| Compound | Symmetry | Case | measured | Method | Volume [A^3/atom] |
|---|---|---|---|---|---|
| Hf3V3C2N4 | P3m1 | - | - | hybrid DFT (HSE06) | 10.2 |
| rhombohedral Cd1 O7 Zn6 | R3m, rhombohedral | - | - | DFT-PBEsol | 12.3 |
| monoclinic C1 Ge3 Si9 Sn1 | Cm, monoclinic | - | - | PET-OMat-S (machine-learned potential) | 20.1 |
| hexagonal Sb5 Sc1 U3 | P6₃/mcm, hexagonal | - | volume = 25.30 Å³/atom (293 K, diffraction) | r2SCAN+rVV10 | 25.9 |
| tetragonal iron mononitride | I4/mmm, tetragonal | - | FeN (F-43m): volume = 9.99 Å³/atom (diffraction) | hybrid DFT (HSE06) | 9.5 |
| orthorhombic Ca6 Mg5 Sr1 | Cmmm, orthorhombic | - | - | DFT (r2SCAN) | 33.9 |
| tetragonal ordered Hf₀.₅Ti₀.₅Zn | P4/mmm, tetragonal | - | - | DFT (r2SCAN) | 16.7 |
| tetragonal ordered LaSb₀.₅As₀.₅ | P4/mmm, tetragonal | - | - | PET-OMAD-S (machine-learned potential) | 31.5 |
| monoclinic Ag1 B1 O14 S4 | P2₁/c, monoclinic | - | - | DFT (r2SCAN) | 14.5 |
| orthorhombic Ga5 Ti3 | Pmmm, orthorhombic | - | - | SevenNet-l3i5 (machine-learned potential) | 15.9 |
| monoclinic Ac1 I5 La1 | P2₁/m, monoclinic | - | - | r2SCAN+rVV10 | 41.6 |
| orthorhombic Br3 Cu2 Rb1 | Cmcm, orthorhombic | - | - | r2SCAN+rVV10 | 27.1 |
| rhombohedral Nb6 Ti7 | R-3m, rhombohedral | - | - | DFT (r2SCAN) | 18.1 |
| orthorhombic Au2 Pt1 Sc5 | Pbam, orthorhombic | - | - | DFT (r2SCAN) | 20.5 |
| Mo4Rh | R-3m | - | - | MACE-MPA-0 (machine-learned potential) | 15.3 |
| triclinic Rh1 Sb1 Si1 | P1, triclinic | - | - | r2SCAN+rVV10 | 19.0 |
| rhombohedral Ga2 Mg3 S6 | R3, rhombohedral | - | - | DFT (r2SCAN) | 23.0 |
| orthorhombic Ca1 Mg1 Si2 | Pnma, orthorhombic | - | - | DFT (r2SCAN) | 21.0 |
| rhombohedral Ba4 O12 Ru3 | R-3m, rhombohedral | - | - | DFT (r2SCAN) | 13.7 |
| ThMgPd2Ge2 | P-3m1 | - | - | DFT (r2SCAN) | 18.9 |
| Cd7S4Se3 | Imm2 | - | - | DFT (r2SCAN) | 26.8 |
| PbₓRh₁₋ₓO₂ (x = 0.25) | P4₂/mnm, tetragonal | random-alloy phase | - | DFT (r2SCAN) | 11.3 |
| MgLa2Y | P4mm | - | - | DFT (r2SCAN) | 32.8 |
| monoclinic La1 Na1 O12 P4 | P2₁/c, monoclinic | - | - | DFT (r2SCAN) | 13.4 |
| CsCrF3 | I4/mcm | - | - | r2SCAN+U | 16.9 |
| hexagonal Hf1 Sn2 | P6₂22, hexagonal | - | - | DFT (r2SCAN) | 22.3 |
| monoclinic Bi1 Cs4 O5 P1 | Cm, monoclinic | - | - | DFT-PBEsol | 25.3 |
| SrTiO3 | Imma | - | SrTiO3 (Pm-3m): volume = 11.91 Å³/atom (diffraction) | DFT-PBEsol | 11.8 |
| hexagonal ordered Hf₀.₅Zr₀.₅N | P6₃/mmc, hexagonal | - | - | DFT (r2SCAN) | 11.9 |
| orthorhombic iron monoaluminide | Imma, orthorhombic | - | FeAl (Pm-3m): volume = 12.32 Å³/atom (diffraction) | DFT (r2SCAN) | 12.8 |
| orthorhombic Ta5 Zr1 | Cmmm, orthorhombic | - | - | SevenNet-0 (machine-learned potential) | 19.0 |
| rhombohedral Mn1 W7 | R-3m, rhombohedral | - | - | DFT (r2SCAN) | 15.6 |